Task: estimate the HSE result for the Te<sub>As</sub> defect (site 1 of 2) in ordered AlAs<sub>0.6</sub>Sb<sub>0.4</sub> (space group Cm, monoclinic) (1-in-15 replacement).
Answer: calculated largest E<sub>g</sub> near the Fermi energy 1.299 eV and calculated electronic gap between occupied and empty levels 0.000 eV

Task: estimate the r²SCAN result for Bi substituting for Al in chalcopyrite AgAlTe2 (1 in 8).
Answer: calculated largest E<sub>g</sub> near the Fermi energy 1.490 eV and calculated electronic gap between occupied and empty levels 1.490 eV
In experiments on undoped AgAlTe2 (I-42d), the band gap is 2.3 eV.

Task: estimate the HSE result for the neutral V<sub>Se</sub> defect (site 2 of 4) in CrPSe<sub>4</sub> (space group P-1, triclinic) (36-atom simulation cell).
Answer: calculated largest E<sub>g</sub> near the Fermi energy 1.346 eV, calculated electronic gap between occupied and empty levels 1.346 eV, total spin moment per cell 18 μ_B and largest local magnetic moment (spin contribution) 3.191 μ_B

Task: estimate the DFT-LDA result for the Hg<sub>Sb</sub> defect in SbAsS<sub>3</sub> (space group Pnma, orthorhombic) (1-in-8 replacement) (remark: doubtful: the cells may differ in a second way, such as a distortion that only some of them made, so their differences needn't come from the stated change).
Answer: calculated largest E<sub>g</sub> near the Fermi energy 1.190 eV and calculated electronic gap between occupied and empty levels 0.000 eV
As measured, SbAsS3 (amorphous) has an optical gap of 1.93 eV (film, 298 K, indirect allowed Tauc fit, as-prepared, optical transmission).

Q: What does HSE give for the S<sub>Br</sub> defect (4-fold site) in RbCu<sub>2</sub>Br<sub>3</sub> (space group Cmcm, orthorhombic) (1-in-12 replacement)?
A: The calculated largest E<sub>g</sub> near the Fermi energy is 1.991 eV, the calculated electronic gap between occupied and empty levels is 1.149 eV, the total spin moment per cell is 1 μ_B and the largest local magnetic moment (spin contribution) is 0.204 μ_B.

Task: estimate the r²SCAN result for Gd2Ti2O7 (space group Fd-3m).
Answer: calculated largest E<sub>g</sub> near the Fermi energy 3.187 eV and calculated electronic gap between occupied and empty levels 3.187 eV
As measured, it has a band gap of 3.5 eV (cubic pyrochlore).

Q: What does HSE give for the S<sub>P</sub> defect in cobalt phosphoselenide (CoPSe) (space group P2<sub>1</sub>/c, monoclinic) (1-in-8 replacement)?
A: The calculated largest E<sub>g</sub> near the Fermi energy is 0.627 eV and the calculated electronic gap between occupied and empty levels is 0.000 eV.

Task: estimate the r²SCAN+rVV10 result for the Y<sub>Sc</sub> defect in CaScCuS<sub>3</sub> (space group Cmcm, orthorhombic) (1-in-6 replacement).
Answer: calculated largest E<sub>g</sub> near the Fermi energy 1.149 eV and calculated electronic gap between occupied and empty levels 1.149 eV

Q: What does rMS-RPBEl give for Cs<sub>2</sub>AuBi (space group Cmcm, orthorhombic)?
A: The calculated largest E<sub>g</sub> near the Fermi energy is 1.165 eV and the calculated electronic gap between occupied and empty levels is 1.165 eV.

Task: estimate the HSE result for Mg<sub>2</sub>CdZnO<sub>4</sub> (space group P3m1, trigonal).
Answer: calculated largest E<sub>g</sub> near the Fermi energy 2.259 eV and calculated electronic gap between occupied and empty levels 2.259 eV

Task: estimate the GGA-PBEsol result for the Se<sub>Cl</sub> defect in H<sub>4</sub>MnO<sub>2</sub>Cl<sub>2</sub> (space group C2/m, monoclinic) (1-in-8 replacement) (remark: not the ground state).
Answer: calculated largest E<sub>g</sub> near the Fermi energy 0.478 eV and calculated electronic gap between occupied and empty levels 0.062 eV

Task: estimate the HSE result for BGe5N8 (space group Cc) (middle pair) (remark: doubtful: the moment doesn't fit the electron count, so bands are partly filled on this k-mesh).
Answer: calculated largest E<sub>g</sub> near the Fermi energy 3.273 eV, calculated electronic gap between occupied and empty levels 0.000 eV, total spin moment per cell 1 μ_B and largest local magnetic moment (spin contribution) 0.310 μ_B

Q: What does HSE12 give for RuAl<sub>2</sub> (space group Fddd, orthorhombic)?
A: The calculated largest E<sub>g</sub> near the Fermi energy is 0.828 eV and the calculated electronic gap between occupied and empty levels is 0.828 eV.
Measurements on RuAl2 (Fddd) find a band gap of 0.3 eV (polycrystal, 95% dense, Arrhenius fit of resistivity above 500 K).

Task: estimate the HSE result for the Bi<sub>Ge</sub> defect in CaTiGeO<sub>5</sub> (space group C2/c, monoclinic) (1-in-4 replacement).
Answer: calculated largest E<sub>g</sub> near the Fermi energy 1.502 eV, calculated electronic gap between occupied and empty levels 1.417 eV, total spin moment per cell 1 μ_B and largest local magnetic moment (spin contribution) 0.310 μ_B

Task: estimate the r²SCAN result for the Ge<sub>S</sub> defect (site 1 of 3) in 6H-zinc sulfide (space group P6<sub>3</sub>mc, hexagonal) (1-in-24 replacement) (remark: doubtful: the moment doesn't fit the electron count, so bands are partly filled on this k-mesh).
Answer: calculated largest E<sub>g</sub> near the Fermi energy 0.942 eV and calculated electronic gap between occupied and empty levels 0.000 eV
Experimentally, undoped ZnS (6H, P63mc) has a band gap of 3.84 eV.

Q: What does optB88-vdW give for B2NP (space group R3m)?
A: The calculated largest E<sub>g</sub> near the Fermi energy is 0.511 eV and the calculated electronic gap between occupied and empty levels is 0.511 eV.